Computed values

BEEF-vdW predicts that Rb6Au4BrCl (space group I4/mmm) has an elastic constant C13 of 5.88 GPa, an elastic constant C33 of 26.62 GPa, an elastic constant C44 of 5.34 GPa, a Poisson's ratio (Hill) of 0.263, an isotropic aggregate VP of 2.063 km s⁻¹ and an aggregate shear-wave velocity VS of 1.171 km s⁻¹.

PET-OMAD-S (machine-learned potential) predicts that ordered Sn0.125Ge0.125Si0.75 (space group P-42m) ((001) in-plane biaxial strain of +1.2%) has a lowest zone-center optical phonon frequency (negative if imaginary) of 76.63 cm⁻¹.

HSE06+SOC gives GeS (space group P21/m) a Seebeck coefficient S of the undoped material in its most conductive direction at 300 K of -71 μV/K, a Seebeck coefficient S of the undoped material in its most conductive direction at 600 K of -40 μV/K, a Seebeck coefficient S of the undoped material in its most conductive direction at 900 K of -25 μV/K, an intrinsic S at T = 300 K along the principal axis with the second-largest σ of -27 μV/K, an intrinsic S at T = 600 K along the principal axis with the second-largest σ of -29 μV/K and an intrinsic S at T = 900 K along the principal axis with the second-largest σ of -41 μV/K.

DFT (r2SCAN) predicts that HgBeSe2 (space group Pna21) has an ε_inf of 7.69, an ionic dielectric constant ε_ion of 6.26, a refractive index n of 2.77, a refractive index anisotropy (Δn) of 0.148, a below-bandgap Fresnel reflectance of 0.221 and an electronic polarizability of 14.8 Å³ per formula unit.

r2SCAN+U shifted to the HSE06 gap gives Ba2FeInO5 (space group Cmc21) a static index of refraction (electronic only) of 1.99, an ε_inf of 3.95, an index of refraction at 589 nm of 2.04, a birefringence in the long-wavelength limit of 0.053, a birefringence (λ = 589 nm) of 0.057 and a νd of 25.

r2SCAN+rVV10 gives the As–Zn antisite pair in Ba3Zn2As4 (space group C2/m) (charge: 0) a site-exchange energy for two neighboring atoms of 2.50 eV.

DFT (r2SCAN) predicts that Yb2O2(SO4) (space group C2/c) has a distance between the nearest sulfur and oxygen atoms of 1.47 Å and a distance between the nearest ytterbium and oxygen atoms of 2.21 Å.

DFT (r2SCAN) predicts that PdTeSe (space group Pmn21) has an unscreened free-electron (Drude) plasma energy of 3.66 eV, a minimum Drude plasma frequency over polarization directions of 2.82 eV, an energy of the lowest plasmon mode of 17.90 eV, a −ε1/ε2 at 633 nm of 0.38, a solar absorptance at zero transmittance of 42 % and a visible light transmission (VLT) through a 10 nm film of 40 %.

DFT (r2SCAN) gives Li2PtS2 (space group Immm) a cohesive energy with SOC of 3.89 eV per atom.

r2SCANh predicts that wurtzite-stannite Cu2ZnSiS4 has a net magnetization of 0.00 Bohr magnetons per atom.

DFT (r2SCAN) gives PdPt2Al2 (space group P4/mbm) a worst-axis ρ0λ of 17.9 ×10⁻¹⁶ Ω m².

DFT (r2SCAN) predicts that Ca2TeF2 (space group I4/mmm) has a me* of 1.12 m0.

HSE06+SOC predicts that holes in SrInAlTe4 (space group P4/nbm) has an absolute Seebeck coefficient S(T = 600 K) at doping level N = 1e+18 cm⁻³ of 633 μV/K, an absolute Seebeck coefficient S(T = 600 K) at doping level N = 1e+19 cm⁻³ of 435 μV/K, an absolute Seebeck coefficient S(T = 600 K) at doping level N = 1e+20 cm⁻³ of 242 μV/K and an absolute Seebeck coefficient S(T = 600 K) at doping level N = 1e+21 cm⁻³ of 78 μV/K.

DFT (r2SCAN) predicts that La2RuIr3As4 (space group P-4m2) has an imaginary part of the dielectric constant due to interband transitions at 3 eV of 12 and an imaginary part of the dielectric constant due to interband transitions at 5 eV of 10.

r2SCAN+rVV10 gives La4AsP2 (space group Cmcm) an electric field gradient (EFG) Vzz at arsenic nuclei of 7.11 ×10²¹ V/m², an asymmetry parameter of the electric field gradient at As of 0.60, a magnitude of e²qQ/h at the As site of 53.4 MHz, a highest ν_NQR(As) of 28.3 MHz, an electric field gradient (EFG) Vzz at phosphorus nuclei of 0.47 ×10²¹ V/m² and an asymmetry parameter of the electric field gradient at P of 0.49.

Boltzmann equation in r2SCAN predicts that KOsF6 (space group R-3) has a mean relative phonon linewidth at 300 K (BTE, r2SCAN) of 13.00 %.

r2SCAN+rVV10 shifted to the HSE06 gap predicts that Sm2(C4O4)3·4H2O (space group P21/c) (remark: 4f levels left out) has a direct optical absorption onset E_onset at 1 μm⁻¹ of 4.17 eV, a calculated offset of the absorption onset above the band gap of 0.15 eV, a direct optical absorption onset E_onset at 10 μm⁻¹ of 4.43 eV, an absorption coefficient at 589 nm from direct transitions of 0.00 per μm and a theoretical maximum power conversion efficiency of a 0.5 μm thick solar cell from direct absorption of 0.0 %.

PBEsol+DMFT predicts that TiMoS3Te (space group P3m1) has a calculated bandgap energy of 0.00 eV.

r2SCAN+U gives KNiPuBr6 (space group P-31c) a convex hull distance ΔE_hull of 44 meV atom⁻¹ and a theoretical density of 4.39 g/cc.

In experiments on CoNi (alloy, Fm-3m), the saturation moment per atom is 1.235 μB (magnetic induction). DFT (r2SCAN) predicts that CoNi (space group P-6m2) has a net magnetization of 1.28 Bohr magnetons per atom.

BLYP predicts that Sn2MgO3 (space group Pmn21) ((001) in-plane biaxial strain of +2%) has a harmonic mean of the directional hole effective masses of 0.706 m0.

DFT (r2SCAN) gives Mg2Sn3O8 (space group C2/m) (remark: without LO-TO splitting) a highest Γ-point phonon frequency of 684 cm⁻¹.

DFT (r2SCAN) gives Ti2NbCo (space group P4/mmm) a shear modulus of elasticity of 49.4 GPa, a tensile modulus of 134 GPa, a transverse contraction ratio of 0.35, a theoretical density of 6.63 g/cc, a B of 147 GPa and a universal elastic anisotropy index of 2.3.

hybrid DFT (HSE06) gives pyrochlore Sm2Sn2O7 an average volume per atom of 13.2 Å³/atom.

DFT (r2SCAN) predicts that the (001) surface plane of Ti5Pt5AlGe2Si2 (space group I-4m2) has a surface energy σ of 2.08 J/m².

DFT (PBEsol) predicts that YZrPt2 (space group P4/mmm) has an average volume per atom of 19.5 Å³/atom.

r2SCAN+U predicts that CuNiF4 (space group Cmmm) has a convex hull distance ΔE_hull of 28 meV atom⁻¹ and a theoretical density of 4.94 g/cc.

hybrid DFT (HSE06) predicts that cubic Rb2TiF6 (space group Fm-3m) has a calculated bandgap energy of 7.32 eV.

MS-PBEl gives Zr6IrSb2 (space group P-62m) (-1.2% biaxial strain in the (0001) plane) a density of states N(E) averaged over approximately EF ± 0.2 eV of 0.831 states/eV per atom.

DFT (PBEsol) gives Ba2YK5S6 (space group C2/m) a lowest zone-center optical phonon frequency (negative if imaginary) of -50.69 cm⁻¹, a mean electronic dielectric constant ε∞ of 4.018 and a mean long-wavelength refractive index of 2.005.

DFT (r2SCAN) gives Cs3OBr (space group Pm-3m) a theoretical density of 4.26 g/cc, a decomposition energy (negative if stable) of 73 meV atom⁻¹ and a cohesive energy Ec of 2.69 eV per atom.

hybrid DFT (HSE06) predicts that Zn2Mn(AsO4)2 (space group P-1) has a calculated bandgap energy of 3.07 eV.